Calculated properties

* brookite TiO2 [Pbca]: r2SCAN+rVV10 mean atomic volume 10.7 A^3/atom [lab value: volume 10.72 Å³/atom (diffraction)]